{"formula": "Mn5(HAsO4)2(AsO4)2·10H2O", "sg": "P-1", "xc": "r²SCAN+U", "effective density of states for holes at T = 300 K [cm⁻³]": 1.7e+20, "energy separation to the next valence band of the same spin [eV]": 0.20, "absolute energy difference between the majority- and minority-spin VBMs [eV]": 0.04}
{"formula": "ordered Mg0.75Hg0.25O", "sg": "Cmmm", "xc": "r²SCAN + spin-orbit coupling", "remark": "The undoped crystal's own electrons and holes change the coefficient by 10 μV/K or more up to 10¹⁸ per cm³ at 900 K, and the second set's often at heavier doping and lower temperature too. Those values hang on the gap, and on giving electrons and holes the same relaxation time. r2SCAN usually makes a gap too narrow. HSE06 gives these bands a gap of 2.09 eV", "σa/τ (undoped, 900 K) [×10¹⁸ per Ω m s]": 0.0076, "σb/τ (undoped, 900 K) [×10¹⁸ per Ω m s]": 0.0049, "σc/τ (undoped, 900 K) [×10¹⁸ per Ω m s]": 0.0050}
{"formula": "CaSc2O4 (calcium scandate)", "sg": "Pnma", "case": "pH: 7", "xc": "a Pourbaix diagram (r²SCAN, with tabulated energies of ions and oxides)", "Pourbaix decomposition energy at pH 7 and 1.23 V [eV atom⁻¹]": 0.19, "mole fraction of constituent elements other than O and H leached or evolved as gas at 1.23 V, pH 7 [%]": 33, "volume of oxygen-bearing solid decomposition products relative to the original volume at 1.23 V and pH 7": 0.7}
{"formula": "Sc2ZrRu", "sg": "Immm", "xc": "r²SCAN", "cell volume per atom [Å^3/atom]": 20.0}
{"formula": "Cu2Al3", "sg": "P-3m1", "xc": "r²SCAN", "DOS near EF (about ±0.4 eV) [states/eV per atom]": 0.226}
{"formula": "MgCdZn2O4", "sg": "Pmn21", "xc": "HSE", "theoretical E_gap [eV]": 2.64}
{"formula": "Sc3Nb2WC6", "sg": "C2/m", "xc": "r²SCAN", "density of states at the Fermi energy including spin-orbit interaction [per eV per atom]": 0.20, "binding energy per atom relative to free atoms (SOC included) [eV atom⁻¹]": 7.17}
{"formula": "Sr2Rh3PdAs4", "sg": "P-4m2", "xc": "r²SCAN", "reflectivity (450 nm) [%]": 37, "reflectivity (550 nm) [%]": 47, "reflectivity (633 nm) [%]": 50, "reflectivity (650 nm) [%]": 53}
{"formula": "MgPdPt2O6", "sg": "Cmmm", "case": "interstitial H, in equilibrium with the phases into which the crystal would decompose", "xc": "r²SCAN with HSE06 band edges", "remark": "further charges may be stable", "defect formation enthalpy with the Fermi energy at midgap [eV]": 1.55}
{"formula": "La6MnSn2S14", "sg": "P3", "case": "T = 300 K", "xc": "r²SCAN", "intragranular κ_lat along the a axis (grain size 100 nm) [W/m-K]": 0.90, "κL ∥ b (within one 100 nm grain) [W/m-K]": 0.90, "κL along c in a single 100 nm grain [W/m-K]": 1.1}
{"formula": "Y3In", "sg": "P4/mmm", "xc": "PET-OMat-S (machine-learned potential)", "lowest optical phonon frequency at Γ (imaginary shown as negative) [cm^-1]": 88.47}
{"formula": "La2PdAgGe2", "sg": "P-6m2", "xc": "r²SCAN", "bulk elastic modulus [GPa]": 83}
{"formula": "Co2Rh4Pt3", "sg": "C2/m", "xc": "r²SCAN", "mean atoms-in-molecules (AIM) charge on Co [e]": 0.56, "mean atoms-in-molecules (AIM) charge on Rh [e]": 0.02, "mean atoms-in-molecules (AIM) charge on Pt [e]": -0.40}
{"formula": "Zn4SSeTe2", "sg": "P3m1", "xc": "GGA-PBEsol", "lowest optical phonon frequency at Γ (imaginary shown as negative) [cm^-1]": 34.44}
{"formula": "Sc2O2S (scandium oxysulfide)", "sg": "P63/mmc", "case": "(10-10)-oriented surface, terminated by a half-occupied layer of S, with ScO beneath, from the bulk band edges", "xc": "r²SCAN", "surface electron affinity [eV]": 3.67}
{"formula": "Sc3Ni8In", "sg": "R3m", "xc": "r²SCAN", "C11 [GPa]": 257, "C12 [GPa]": 117, "C13 [GPa]": 103, "C33 [GPa]": 266, "C44 [GPa]": 60.3, "C14 [GPa]": -16.3}
{"formula": "ScCu5Zn2", "sg": "P4/mmm", "xc": "r²SCAN", "PDOS(EF) of scandium 3d orbitals per eV per atom of Sc": 1.11, "PDOS(EF) of copper 3d orbitals per eV per atom of Cu": 0.11, "PDOS(EF) of zinc 3d orbitals per eV per atom of Zn": 0.010}
{"formula": "brannerite-type manganese metavanadate", "experiment": "volume = 11.39 Å³/atom (diffraction)", "xc": "r²SCAN+U", "cell volume per atom [Å^3/atom]": 11.3}
{"formula": "ScHfRh", "sg": "P4/nmm", "xc": "r²SCAN", "Drude plasma energy ħΩ_p [eV]": 3.62, "Fermi-surface rms average of vF [×10⁵ m/s]": 4.02, "figure of merit ρ0λ [×10⁻¹⁶ Ω m²]": 16.1, "min. plasma freq. [eV]": 2.72, "largest principal value of ωp [eV]": 3.99, "ρ × λ (best axis) [×10⁻¹⁶ Ω m²]": 13.3}
{"formula": "Ru2ZrSi", "sg": "Fm-3m", "case": "T = 300 K", "xc": "r²SCAN", "lattice thermal conductivity [W/m-K]": 16, "phonon thermal conductivity of the isotopically pure crystal [W/m-K]": 19, "lattice thermal conductivity κL for 100 nm grains [W/m-K]": 12, "lattice thermal diffusivity [mm²/s]": 6.3, "isochoric heat capacity Cv [MJ/(m³ K)]": 2.57, "anharmonic linewidth/frequency (heat-capacity-weighted, %)": 0.58}
{"formula": "HfS3", "sg": "Cmcm", "experiment": "HfS3 (P21/m): density = 5.7 g/cm³", "xc": "r²SCAN+rVV10", "formation energy relative to the convex hull [meV atom⁻¹]": 8, "atomization energy per atom [eV atom⁻¹]": 5.36, "mass density [g/cc]": 5.47, "formation energy E_f calculated with spin–orbit coupling (SOC) [eV atom⁻¹]": -1.382}
{"formula": "Y4Zr3O12", "sg": "P-1", "case": "Cl-for-O substitution (Cl_O), Wyckoff position 2i (0.41, 0.58, 0.18), at the chemical potential limit that most favours the defect", "xc": "r²SCAN with HSE06 band edges", "ΔEf(q = +1) with the Fermi energy at the VBM [eV]": -1.97, "ΔEf(q = 0) with the Fermi energy at the VBM [eV]": 2.88}
{"formula": "Tl2Cu2SnTe4", "sg": "Fmm2", "xc": "r²SCAN", "bulk elastic modulus [GPa]": 29}
{"formula": "SrZrTeO6", "sg": "P312", "xc": "r²SCAN", "electronic part of the relative permittivity (εel)": 3.41, "phonon contribution to the static permittivity": 7.80, "index of refraction (n)": 1.85, "n_max − n_min": 0.233, "R (below Eg)": 0.089, "αe [Å³ per formula unit]": 14.2}
{"formula": "BaPdAuGaSn", "sg": "P4/nmm", "xc": "r²SCAN", "ρλ product along the least favorable axis [×10⁻¹⁶ Ω m²]": 60.5}
{"formula": "Sc5InSi2", "sg": "I4/mcm", "xc": "r²SCAN", "volume scaling exponent of the magnetic moment": 1.88, "bulk modulus [GPa]": 78.3}
{"formula": "BaY2Pt9", "sg": "R-3m", "xc": "r²SCAN", "mean atoms-in-molecules (AIM) charge on Ba [e]": 1.29, "mean atoms-in-molecules (AIM) charge on Y [e]": 1.85, "mean atoms-in-molecules (AIM) charge on Pt [e]": -0.55}
{"formula": "Cu2SiTe3", "sg": "Cc", "xc": "r²SCAN+rVV10 and r²SCAN", "C11 [GPa]": 110, "C12 [GPa]": 41.5, "C13 [GPa]": 35.5, "C22 [GPa]": 110, "C23 [GPa]": 36.4, "C33 [GPa]": 109}
{"formula": "Ti2PdAu", "sg": "P4/mmm", "xc": "r²SCAN", "total magnetic moment per atom [μB/atom]": 0.00}
{"formula": "L12 Pd3Sn", "sg": "Pm-3m", "case": "Rh substituting for Sn, 1 in 8", "xc": "MACE-MPA-0 (machine-learned potential)", "ΔE_sub [eV]": 2.73}
{"formula": "SrRuGa4", "sg": "Pmma", "xc": "r²SCAN", "real part of the dielectric function at 633 nm": 6.6, "imaginary part of the relative permittivity at 633 nm": 20}
{"formula": "Pt5As", "sg": "C2/m", "xc": "r²SCAN", "Pt 5d electron count per atom (filled states)": 9.0, "normalized first moment of the occupied Pt 5d projected density of states about EF [eV]": -3.31, "As 4s electron count per atom (filled states)": 1.6, "normalized first moment of the occupied As 4s projected density of states about EF [eV]": -12.64, "As 4p electron count per atom (filled states)": 3.3, "normalized first moment of the occupied As 4p projected density of states about EF [eV]": -6.12}